r2SCAN with HSE06 band edges predicts that N on C's site in 2H-SiC in P63mc (remark: further charges may be stable) has a (+1/0) CTL above the VBM of 3.12 eV and a (+1/0) CTL below the CBM of 0.05 eV. Measurements on SiC (4H, P63mc) find a defect level below the conduction band of 66 meV (for N, donor, hexagonal site, photoluminescence). Measurements on SiC (6H, P63mc) find a defect level below the conduction band of 0.081 eV (for N, donor). r2SCAN predicts that SrNbF7 in P21/m has a second-order elastic constant C11 of 84.9 GPa, a second-order elastic constant C12 of 39.5 GPa, a second-order elastic constant C13 of 34.2 GPa, a second-order elastic constant C22 of 106 GPa, a second-order elastic constant C23 of 44.3 GPa and a second-order elastic constant C33 of 105 GPa. PBEsol gives MnFe7 in Im-3m a spin-resolved plasma frequency (majority channel) of 3.7 eV, a majority-spin electron–phonon coupling constant λ of 0.52, a transport e-ph coupling strength of majority-spin electrons of 0.58, a minority-spin plasma energy of 4.1 eV, a N(EF) for minority spin of 0.28 per eV per atom and a minority-spin electron-phonon coupling constant λ of 0.30. r2SCAN predicts that CaIn4Pb4 in I4/mmm has a magnetic moment per atom of 0.0 μB/atom. r2SCAN gives Bi2GeO5 in Pnma an average volume of bismuth atoms by Bader partitioning of 19.5 Å3, an average volume of germanium atoms by Bader partitioning of 7.4 Å3 and an average volume of oxygen atoms by Bader partitioning of 14.6 Å3. r2SCAN gives Sr2Ca2P2O in I4/mmm (300 K) a third-order force as a percentage of the second-order force for classical thermal displacements of 15, a 4ph percentage of the scattering rate of heat-carrying modes of 8 and a percent of lattice heat conduction due to interband phonon tunneling of 5. AM05 predicts that RuAl2 in I4/mmm (biaxially strained by +1.5% in the (100) plane, cell otherwise fixed) has a theoretical band gap of 0.0 eV. Experimentally, unstrained RuAl2 (Fddd) has a band gap of 0.3 eV (polycrystal, 95% dense, Arrhenius fit of resistivity above 500 K). r2SCAN predicts that La2Ni6B in R-3m has an average interband contribution to Im(ε) in the 800–2500 nm range of 34.